Calculated properties

MACE-MPA-0 (machine-learned potential) run on Cl6K2RbSc (R-3) finished: atomic volume = 33.3 A^3/atom
r²SCAN+rVV10 run on C4H3Cl2NS (P21/c) finished: atomic volume = 14.0 A^3/atom; vs measured: volume 15.05 Å³/atom (293 K, diffraction)